Calculated properties

- trigonal Cd (space group No. 164): r2SCAN volume per atom 23.1 Å3/atom; vs measured: Cd (P63/mmc): volume 21.59 Å³/atom (diffraction)
- 4H-ZnS: PBEsol volume per atom 19.2 Å3/atom; vs measured: volume 19.81 Å³/atom (4-layer polytype, diffraction)
- tetragonal Ti₂ZnB₂ (space group No. 127): r2SCAN volume per atom 11.0 Å3/atom
- orthorhombic ordered RbLiSe₀.₅S₀.₅ (space group No. 25), (3+3) SL: PBEsol volume per atom 24.4 Å3/atom
- trigonal ordered Mg₀.₅Zn₀.₅Se (space group No. 156): r2SCAN volume per atom 24.5 Å3/atom
- cubic Ac₂CoAlO₆ (space group No. 225): r2SCAN volume per atom 11.5 Å3/atom
- cubic TaFeBi (space group No. 216), treated as non-magnetic: r²SCAN+rVV10 volume per atom 18.1 Å3/atom
- cubic ordered CsI₀.₇₅Cl₀.₂₅ (space group No. 229): PBEsol volume per atom 43.2 Å3/atom
- orthorhombic Bi₃O₃ClF₂ (space group No. 31): PBE volume per atom 17.5 Å3/atom
- orthorhombic AgHgS (space group No. 63): PET-OMAD-S (machine-learned potential) volume per atom 23.1 Å3/atom
- orthorhombic LiPtH₂ (space group No. 47): r2SCAN volume per atom 9.3 Å3/atom
- hexagonal BaAuSb (space group No. 194): LDA volume per atom 29.2 Å3/atom; vs measured: volume 30.26 Å³/atom (293 K, diffraction)
- Mg2Al (space group P-62m): PBE volume per atom 20.6 Å3/atom
- tetragonal Rb₅CuO₂S (space group No. 123): r²SCAN+rVV10 volume per atom 29.8 Å3/atom
- trigonal RaPb₂Cl₆ (space group No. 150): vdW-DF-cx volume per atom 28.2 Å3/atom
- CdS (space group P63/mmc): PBE+D3(BJ) volume per atom 20.2 Å3/atom; vs measured: CdS (F-43m): volume 24.81 Å³/atom (diffraction)
- GaAlO3 (space group R3m), +1.5% biaxial strain in the (0001) plane: rev-vdW-DF2 volume per atom 10.0 Å3/atom
- rhombohedral NaN₃ (space group No. 166), P = 6 GPa: PET-OMAD-S (machine-learned potential) volume per atom 12.2 Å3/atom
- NbSBr (space group R3m): r2SCAN volume per atom 22.9 Å3/atom
- tetragonal SrSc₂PbO₆ (space group No. 123), P = 2 GPa: LDA volume per atom 12.9 Å3/atom
- beta-Ag₂HgI₄: r²SCAN+D4 volume per atom 37.0 Å3/atom; vs measured: volume 36.01 Å³/atom (diffraction)
- MgCu2Al (space group P63/mmc): r2SCAN volume per atom 14.7 Å3/atom
- AlMoO3 (space group R32): r²SCAN+U volume per atom 10.1 Å3/atom
- tetragonal CaPd₂P₂ (space group No. 139): PBEsol volume per atom 16.3 Å3/atom